Within HSE06, the (001) facet of Ca₄Ru₂O₉ (P2₁/c) (O-terminated, with O and O beneath, from the bulk band edges) is found to have a VBM depth below vacuum of 6.35 eV. Within r2SCAN, MnFe₂Al₃ (Pmmm) is found to have a closest Fe–Al contact distance of 2.61 Å and a closest Mn–Al contact distance of 2.64 Å. Within r2SCAN, DyCuW2O8 (P2/c) is found to have an E_f of -2.48 eV/atom. Sr₃Ag₂Zn₉ (Immm) was studied in r2SCAN, where its ratio of absorption cross-section to particle volume for a small sphere suspended in water at wavelengths of 400 to 700 nm equals 19 μm²/μm³ and its ratio of absorption cross-section to particle volume for a small sphere suspended in water at wavelengths of 700 to 1350 nm equals 3.6 μm²/μm³. SmCoSi₂ (Cmcm) was studied in r2SCAN, where its occupation n_5d per Sm atom equals 2.4, its band center ε_5d − EF of occupied Sm states equals -2.77 eV, its occupation n_3d per Co atom equals 8.1, its band center ε_3d − EF of occupied Co states equals -1.64 eV, its occupation n_3p per Si atom equals 2.8 and its band center ε_3p − EF of occupied Si states equals -3.37 eV. The 119Sn Mössbauer spectrum of Sn3Bi (Immm) was studied in r2SCAN+rVV10, where its site-averaged isomer shift δIS (CaSnO₃ or SnO₂ reference) equals 2.63 mm/s. Ba₃CuPaS₆ (Cc) was studied in r2SCAN+rVV10, where its energy above the convex hull equals 7 meV atom⁻¹, its cohesive energy per atom equals 5.29 eV/atom, its density ρ equals 4.94 g/cc and its DFT+SOC formation energy equals -2.007 eV/atom. Within r2SCAN+rVV10, the orthorhombic V₂B₃(111)/rhombohedral Bi₂Te₃(0001) interface (remark: this method failed a lab check: work of separation) is found to have a work per unit area to separate the interface into two free surfaces of 0.78 J/m^2. Pd₄Pt₄Bi (I4/mmm) was studied in r2SCAN, where its average net Bader charge per Pd atom equals -0.02 e, its average net Bader charge per Pt atom equals -0.20 e and its average net Bader charge per Bi atom equals 0.88 e. CeFe2Br8 (C2/m) was studied in r2SCAN+U+rVV10, where its average net Bader charge per Ce atom equals 2.02 e, its average net Bader charge per Fe atom equals 1.21 e and its average net Bader charge per Br atom equals -0.55 e. MgHf₂ZrIr₄ (R3̄m) was studied in r2SCAN, where its magnitude of CQ(Hf) equals 72.7 MHz, its highest pure quadrupole resonance frequency of hafnium equals 15.6 MHz, its zz component of the Zr electric-field-gradient tensor in its principal axis system equals -0.66 ×10²¹ V/m², its quadrupole asymmetry parameter for zirconium equals 0.00, its magnitude of CQ(Zr) equals 2.81 MHz and its highest pure quadrupole resonance frequency of zirconium equals 0.844 MHz. Within TM, CoPd₇ (Fm3̄m) is found to have a spin polarization near the Fermi level of -54.27 % and a largest on-site spin moment of 2.187 Bohr magnetons. Within SevenNet-l3i5 (machine-learned potential), Ta₅VPtSb (Pmm2) is found to have a bulk modulus K of 194 GPa. Within HSE06, Li6SeBr2Cl2 (C2/m) is found to have a calculated Eg^dir of 4.78 eV and a calculated band-gap energy (incl. SOC) of 4.66 eV. Within r2SCAN+rVV10 shifted to the HSE06 gap, C₁₆H₁₂CoN₂O₆ (P2₁/c) is found to have a direct-transition absorption onset at α = 1 × 10⁴ cm⁻¹ of 4.11 eV, a calculated onset–gap separation (E_onset − E_gap) of 0.35 eV, an absorption coefficient at 589 nm from direct transitions of 0.00 per μm and an ideal PCE at 0.5 μm absorber thickness (direct transitions only) of 0.0 %. Within r2SCAN with HSE06 band edges, a Si(V) center in β-silver metavanadate (Cm) (site 2a at 0.87 0 0.3) is found to have a zero-phonon line (ZPL) for electron capture at q = 0 of 2.04 eV, a Franck–Condon relaxation energy on electron trapping by the 0 charge state of 0.44 eV, an average phonon energy ⟨ħω⟩ for electron trapping at a defect of charge 0 of 63 meV, a classical activation energy for non-radiative electron capture by a centre of charge 0 of 1.47 eV, a luminescence peak if a centre of charge 0 captures an electron radiatively of 1.60 eV and an emission FWHM at 300 K for electron capture in charge state 0 of 0.43 eV. Within r2SCAN+rVV10 shifted to the HSE06 gap, YAg₃Cl₆ (R3̄) is found to have a direct-transition absorption onset at α = 1 × 10⁴ cm⁻¹ of 4.95 eV, a calculated onset–gap separation (E_onset − E_gap) of 0.49 eV, a direct-transition absorption onset at α = 10 × 10⁴ cm⁻¹ of 5.22 eV, an absorption coefficient at 589 nm from direct transitions of 0.00 per μm and an ideal PCE at 0.5 μm absorber thickness (direct transitions only) of 0.0 %. MgCd3Se2Te2 (P3m1) was studied in PET-MAD-S 1.6+D3(BJ) (machine-learned potential), where its bulk modulus K equals 43 GPa. α-zinc phosphate was studied in r2SCAN shifted to the HSE06 gap, where its refractive index in the long-wavelength limit equals 1.62, its high-frequency dielectric constant equals 2.62, its refractive index at 589 nm equals 1.63, its long-wavelength Δn equals 0.016, its double refraction for 589 nm light equals 0.017 and its Abbe number equals 68. Cr₂HfS₄ (C2/m) was studied in r2SCAN, where its zz component of the Cr electric-field-gradient tensor in its principal axis system equals -0.76 ×10²¹ V/m², its quadrupole asymmetry parameter for chromium equals 0.32, its magnitude of CQ(Cr) equals 2.75 MHz, its highest pure quadrupole resonance frequency of chromium equals 1.40 MHz, its zz component of the Hf electric-field-gradient tensor in its principal axis system equals -9.16 ×10²¹ V/m² and its quadrupole asymmetry parameter for hafnium equals 0.42. SrSO4 (P212121) was studied in HSE06, where its magnetization M equals 0.00 μB/atom. A self-trapped electron polaron in digallium pentatelluride (Ga₂Te₅) (I4/m) was studied in r2SCAN+rVV10 (remark: no self-trapped carrier was found), where its trapping energy E_trap equals 0.00 eV. CdAt (P-3m1) was studied in r2SCAN+rVV10, where its average volume per atom equals 39.6 Å^3/atom. Within r2SCAN shifted to the HSE06 gap, Ca5P8 (C2/m) is found to have a calculated onset–gap separation (E_onset − E_gap) of 0.35 eV, a direct-transition absorption onset at α = 10 × 10⁴ cm⁻¹ of 2.61 eV, an absorption coefficient at 589 nm from direct transitions of 0.37 per μm and an ideal PCE at 0.5 μm absorber thickness (direct transitions only) of 16.3 %. Rh₂Ga₂Ge (P3̄m1) was studied in r2SCAN, where its average net Bader charge per Rh atom equals -0.73 e, its average net Bader charge per Ga atom equals 0.53 e and its average net Bader charge per Ge atom equals 0.39 e. Within LDA, a two-dimensional (2D) nanosheet of ordered Hf₀.₈Zr₀.₂Se₂ (+3% biaxial strain in its plane) is found to have a VBM depth below vacuum of 6.07 eV. Within r2SCAN+rVV10, Tl₂CeNdS₄ (P2/m) is found to have a DOS effective mass md* of the conduction band of 4.2 m_e, a CB effective density of states at 300 K of 2.2e+20 cm^-3, a spacing of the two lowest conduction bands in the spin channel of the CBM of 0.03 eV, a mh* (DOS) of 24 m_e, a valence band effective density of states Nv at 300 K of 3e+21 cm^-3 and a ΔE to next VB (same spin) of 0.97 eV. Ac₂AlVO₆ (I4/mmm) was studied in HSE06, where its calculated bandgap energy equals 2.65 eV. Within rVV10, fluorite-type PtIn₂ (remark: without LO-TO splitting) is found to have an ω_max(Γ) of 126 cm^-1. Within r2SCAN+U, the (100) facet of MnRh₂O₄ (Fd3̄m) (terminated by a half-occupied layer of Mn, with 2 O beneath) is found to have an occupied surface-state level above the bulk VBM of 0.25 eV, an onset of empty surface states below the bulk CB edge of 0.40 eV and a scalar surface stress ½ Tr f (positive if tensile) of 2.0 N/m. scheelite-type barium molybdate was studied in HSE06, where its bulk modulus K equals 60 GPa. Experimentally, it has a bulk modulus of 56 GPa (scheelite, high-pressure synchrotron powder X-ray diffraction). Within r2SCAN, Sc₆SiP₂Te₃ (C2/m) is found to have a colour parameter L* of 67, a CIELAB a* (+ red, − green) of 3, a b* (CIELAB color) of 2 and a CIELAB chroma of 3.